First-principles data

r2SCAN predicts that Sc4Pd2AgGa (space group R-3m) has a worst-axis ρ0λ of 13.3 ×10⁻¹⁶ Ω m². r2SCAN predicts that Ti3NiPd2Ge3 (space group Amm2, No. 38) (+3% uniaxial strain along [100]) has a softest optical mode frequency at q = 0 (negative if unstable) of 82.86 cm^-1. LDA predicts that B1 lithium chloride has a reciprocal of the direction-averaged inverse hole effective mass of 1.180 m_0, a shear modulus (VRH average) of 27.78 GPa, a Young's modulus E in the Hill approximation of 67.99 GPa, an elastic tensor component C11 of 76.99 GPa and an elastic tensor component C12 of 23.06 GPa. Measurements on it find a shear modulus of 19.3 GPa, a Young's modulus of 47.97 GPa (NaCl structure, polycrystal, 298 K, Voigt-Reuss-Hill average of single-crystal constants, from single-crystal elastic constants), a C11 of 49.4 GPa (rock-salt, single crystal, 298 K) and a C12 of 23.1 GPa (single crystal, 300 K). optB88-vdW predicts that TaPt2 (space group Cmcm, No. 63) (-1.5% uniaxial strain along [100]) has a density of states N(E) averaged over approximately EF ± 0.2 eV of 0.417 states/eV per atom, a strain energy per atom of 4.042 meV per atom and a longitudinal stress in uniaxial tension (+) or compression (−) of -5.403 GPa. PBEsol predicts that TaWZr2C4 (space group P2/m) has an average nearest-neighbor distance of 2.230 Å, a lattice parameter along the a axis of 5.513 Å, a unit cell dimension b of 3.184 Å, a c of 5.550 Å, a conventional-cell β of 109.3 degrees and a mean distance d_avg of the 6 nearest atoms from the Zr site of 2.306 Å. r2SCAN+U predicts that SrInMoF6 (space group P-31c, No. 163) has an electric field gradient Vzz at Sr of 8.08 ×10²¹ V/m², a η of the EFG at Sr of 0.00, a magnitude of CQ(Sr) of 59.6 MHz, a highest Sr NQR frequency of 9.94 MHz, an electric field gradient Vzz at In of 1.28 ×10²¹ V/m² and a η of the EFG at In of 0.00. r2SCAN predicts that BiCuIO6 (space group C2/c, No. 15) has an energy above the ground-state hull of 6 meV per atom, a cohesive energy of 3.41 eV atom⁻¹, a density ρ of 7.03 g/cc and a formation energy per atom including spin-orbit coupling of -0.624 eV atom⁻¹. mBEEF predicts that the point defect Si_Ga (next to 4 As) in In2GaAs2Sb (space group Pmm2, No. 25) (1 in 4) (remark: doubtful: it includes the strain energy of another functional's geometry) has a substitution energy E_sub of 1.4 eV. LDA predicts that CaLa (space group P4/nmm, No. 129) has a density of states N(E) averaged over approximately EF ± 0.2 eV of 1.224 states/eV per atom. r2SCAN with HSE06 band edges predicts that interstitial H in NaRhZrO4 (space group Imma) has a 0–0 transition energy for hole capture starting from charge state 0 of 1.94 eV, a relaxation energy E_rel (hole capture, initial charge 0) of 1.32 eV, an average phonon energy for hole capture in charge state 0 of 33 meV, a lower bound on the Huang–Rhys factor S for hole capture in charge state 0 of 39.8 and a classical hole capture barrier from the configuration coordinate diagram (initial charge 0) of 0.07 eV. r2SCAN+rVV10 with HSE06 band edges predicts that the In (101)/zinc blende-structured BN (110) interface has an n-type Schottky barrier height of 2.09 eV. r2SCAN+U gives ZnNiF5 (space group C2/c, No. 15) a largest site-resolved magnetic moment of 0.97 μB, a Js of 0.00 T and an energetic preference for ferromagnetism over the lowest-lying alternative ordering of -24 meV per magnetic atom. r2SCAN predicts that Pd6PtSi (space group R-3) has an electric field gradient Vzz at Pd of 7.61 ×10²¹ V/m², a η of the EFG at Pd of 0.15, a magnitude of CQ(Pd) of 122 MHz, a highest Pd NQR frequency of 36.3 MHz, an electric field gradient Vzz at Si of -2.34 ×10²¹ V/m² and a η of the EFG at Si of 0.00. r2SCAN predicts that MgGeAs2O8 (space group C2/m) has a softest optical mode frequency at q = 0 (negative if unstable) of 152.6 cm^-1, an average high-frequency dielectric constant of 3.296 and a directionally averaged long-wavelength refractive index of 1.815. r2SCAN gives Ca6ON2F3 (space group C2/m, No. 12) a second-order elastic constant C44 of 7.9 GPa, a second-order elastic constant C55 of 36.4 GPa, a second-order elastic constant C66 of 44.6 GPa, a second-order elastic constant C15 of -1.5 GPa, a second-order elastic constant C25 of -7.3 GPa and a second-order elastic constant C35 of -18.1 GPa. r2SCAN gives Ca2YSnO (space group P4/mmm, No. 123) (remark: metallic, and in good metals electrons carry most of the heat) a ratio of bulk modulus to shear modulus of 1.42, a longitudinal sound velocity of 5.43 km s⁻¹, a shear-wave speed cs of 3.27 km s⁻¹, a Debye-averaged speed of sound of 3.62 km s⁻¹, a Debye temp. of 385 K and a minimum phonon thermal conductivity of 0.85 W/(m K).